compound & symmetry & system & theory & remark & result & observed \\
\hline
Ni$_4$Si$_7$P & P$\bar{4}$3m, no. 215 & - & r²SCAN & - & magnetic moment 0.00 μB per atom & - \\
tetragonal BaTiO$_3$ & P4mm, no. 99 & La dopant on a Ti site, at the chemical potential limit most favorable to the defect & r2SCAN with HSE06 band edges & further charges may be stable; By its imaginary polar vibration the perfect crystal would distort at 0 K, and these numbers are for the undistorted form & formation energy with Fermi level at valence band top (charge 0) 2.66 eV; formation energy with Fermi level at valence band top (charge -1) 3.07 eV & - \\
Tb$_5$Tl$_3$ & I4/mcm, no. 140 & (1 0 0)-oriented surface, outermost layer Tb, subsurface Tl & r²SCAN & - & tensile surface stress averaged over directions 0.0 N/m & - \\
chalcopyrite MgSiP$_2$ & - & - & HSE06 & - & theoretical band gap 2.01 eV & band gap = 2.2 eV \\
Hg$_3$ZnTe$_4$ & I$\bar{4}$2m, no. 121 & (1 0 1)-oriented surface & r2SCAN+rVV10 & - & surface energy 0.36 J/m² & - \\
NiRhCu$_4$ & P4/mmm, no. 123 & - & r²SCAN & - & unscreened plasma energy of free electrons 6.05 eV; least unscreened plasma energy over polarisations 5.24 eV; plasmonic quality −ε1/ε2 at 633 nm 0.59; sunlight absorbed by an opaque piece 30 %; daylight through a 10 nm film 24 %; width of hyperbolic range 0.00 eV & - \\
orthorhombic perovskite YGaO$_3$ & - & - & HSE06 & - & volume 10.9 Å³ per atom & - \\
Sr3Te2Se & Immm & at 300 K & r2SCAN+rVV10 & - & lattice thermal conductivity 6.2 W/(m K); isotopically pure lattice thermal conductivity 6.3 W/(m K); lattice thermal conductivity in 100 nm grains 4.1 W/(m K); lattice thermal diffusivity 5.3 mm²/s; isochoric heat capacity 1.16 MJ/(m³ K); heat capacity weighted anharmonic linewidth percent of frequency 1.0 & - \\